First-principles data

Rh3NiGa2 (P4/mmm), Ge replacing Ga, 1 in 8; PBEsol; electronic density of states near the Fermi level (within about 0.4 eV) 0.851 states/eV per atom; spin polarization around the Fermi energy -39.36 %; total spin magnetic moment of the cell 5.358 μB; maximum local spin moment 0.781 μB
Hf2Ti4TaNb2 (P-1); r²SCAN; intraband plasma frequency 2.33 eV; √⟨v_F²⟩ 1.93 ×10⁵ m/s; ρ0 × λ 19.3 ×10⁻¹⁶ Ω m²; lowest plasma frequency ωp 1.81 eV; largest principal value of ωp 2.94 eV; ρλ product along the best axis 13.2 ×10⁻¹⁶ Ω m²
wolframite-type GaTaO4 (P2/c), Ti on Ta's site; r2SCAN with HSE06 band edges (remark: further charges may be stable); ZPL energy for electron capture by the 0 charge state 3.99 eV; reorganisation energy λ for electron capture by a centre of charge 0 1.26 eV; mean energy of the phonons coupled to electron capture by a center of charge 0 54 meV; lower bound to the Huang-Rhys S factor for electron capture at a centre in charge state 0 23.4; classical activation energy for non-radiative electron capture by a centre of charge 0 1.47 eV; vertical emission energy for radiative electron capture by the 0 state 2.73 eV
Hf2VCr2N5 (R3m); MACE-MPA-0 (machine-learned potential); atomic volume 9.7 Å³/atom
Cs2Sb (Pnma), (110) surface plane, 8.8 Å film; HSE06; surface EA 1.25 eV
LaRu2Ge2B (P4/mmm); r²SCAN; germanium 4s occupation number per atom 1.3; centroid of the occupied Ge 4s PDOS (EF = 0) -9.53 eV; germanium 4p occupation number per atom 2.6; centroid of the occupied Ge 4p PDOS (EF = 0) -3.75 eV; boron 2p occupation number per atom 2.1; centroid of the occupied B 2p PDOS (EF = 0) -4.46 eV
Pm-3n Mo3Ga(100) on P-1 CaGe2O5(100); r2SCAN+rVV10; minimum distance across the interface d_min 2.04 Å; interface dipole potential step ΔV -2.35 eV
β-aluminium hydride, at 300 K; r²SCAN; median heat-carrier MFP 120 nm; median group velocity vg of the heat carriers 4.9 km/s; κ-weighted median phonon relaxation time 25 ps
PtPd2Au (P4/mmm); PET-OMat-S (machine-learned potential); formation energy from the elements -0.06 eV per atom
fcc metallic rhodium, +2% uniaxial strain along [110], other dimensions held; HSE06; calculated bandgap energy 0.00 eV [observed: unstrained Rh (Fm-3m): band gap 0 eV (a metal, no gap)]
CaCr0.5Al1.5O4 (Pnma), random alloy; r2SCAN+U; average first-neighbour Cr–O interatomic distance 2.00 Å; average first-neighbour Al–O interatomic distance 1.94 Å
AgCu3Au4Sn4 (C2/m), (010) surface plane, 6.5 Å film; HISS (remark: doubtful: it includes the strain energy of another functional's geometry); surface formation energy 0.70 J/m²
AuSn2Sb (R3m); r2SCAN+rVV10; formation energy from the elements 0.05 eV per atom
Ti7Ge (Pnma); r²SCAN; atomic volume 16.9 Å³/atom
post-perovskite NaZnF3 (Cmcm); r²SCAN; size of the Zn NMR quadrupolar coupling CQ 6.17 MHz; highest Zn NQR frequency 1.79 MHz
Rb2CoPt2S4 (C2/m); r2SCAN+rVV10; electric field gradient (EFG) Vzz at rubidium nuclei -3.87 ×10²¹ V/m²; asymmetry parameter η of the Rb EFG tensor 0.76; size of the Rb NMR quadrupolar coupling CQ 12.5 MHz; highest Rb NQR frequency 6.82 MHz; electric field gradient (EFG) Vzz at cobalt nuclei 10.9 ×10²¹ V/m²; asymmetry parameter η of the Co EFG tensor 0.47
boron (Pnnm); r²SCAN; linear thermal expansion coefficient αa at 300 K 3.0 ×10⁻⁶ K⁻¹; coefficient of linear thermal expansion (CLTE) parallel to b at 300 K 3.1 ×10⁻⁶ K⁻¹; axial thermal expansivity αc at 300 K 7.6 ×10⁻⁶ K⁻¹ [observed: B (R-3m): linear thermal expansion coefficient 6.4 10⁻⁶/K (in the basal plane, 298 to 1280 K, synchrotron X-ray powder diffraction), linear thermal expansion coefficient 5.4 10⁻⁶/K (along c, 298 to 1280 K, synchrotron X-ray powder diffraction)]
Rb3Li2VF8 (P-3m1); r2SCAN+U; site-projected magnetic moment of V 1.54 μB
Co2Rh3Ir4 (C2/m); r²SCAN; average Bader charge of Co 0.45 e; average Bader charge of Rh -0.06 e; average Bader charge of Ir -0.18 e
wurtzite GaAs (P63mc), -1% biaxial strain in the (11-20) plane; bond-order (force field); E_strain 2.091 meV per atom; direction-averaged in-plane stress σip (positive for tension) -1.482 GPa
TaPt (Pmma), +2% uniaxial strain along [001], other dimensions held; HSE06; min. optical phonon freq. at Γ (imag. as negative) 43.96 cm-1
SrYSi4N7 (P63mc), electrons; HSE06 with spin–orbit coupling; (S²σ/τ)_max at T = 300 K subject to abs(S) ≥ 100 μV/K 3.4 ×10¹⁰ W/(m K² s); (S²σ/τ)_max at T = 600 K subject to abs(S) ≥ 100 μV/K 20 ×10¹⁰ W/(m K² s)
orthorhombic Cu3Sn(100)/wurtzite-derived Zn2PN3(100) interface; r2SCAN+rVV10 (remark: this method failed a lab check: work of separation); work per unit area to separate the interface into two free surfaces 1.37 J/m²
Hf5Ti3Cr6 (Pm); HSE12s; electronic density of states near the Fermi level (within about 0.4 eV) 0.797 states/eV per atom
Mg2CdBi2 (P3m1); r2SCAN+rVV10; incompressibility 43 GPa
CsNa2I3 (Immm); r2SCAN+rVV10; energy separation between the two highest valence bands 0.00 eV
Ni3O4 (Cmmm), (111) surface plane, top layer O, then O and 2 Ni, from the bulk band edges; HSE06; surface EA 5.10 eV
Ag2GeTe3 (Cc), (11-1) surface plane, top layer Te, then Te and AgGe, from the bulk band edges; HSE06; E_vac − E_VBM 5.12 eV
Sr2SeF2 (I4/mmm); HSE06; calculated bandgap energy 4.08 eV
Fr2S2O6 (P63mc); r²SCAN; E_above_hull 16 meV per atom; mass per unit volume 4.69 g cm⁻³; formation energy E_f calculated with spin–orbit coupling (SOC) -1.750 eV per atom
K2Li2PtO4 (C2/m); HSE06; lattice constant a 11.79 Å; unit-cell edge length b 3.234 Å; cell parameter along the c axis 6.006 Å; mass per unit volume 5.382 g cm⁻³; average nearest-neighbour interatomic distance 2.065 Å; conventional unit-cell parameter β 109.0 deg
C3H20N4Se10 (Fmm2), on the lattice of C3H20N4S10; rVV10; calculated bandgap energy 1.03 eV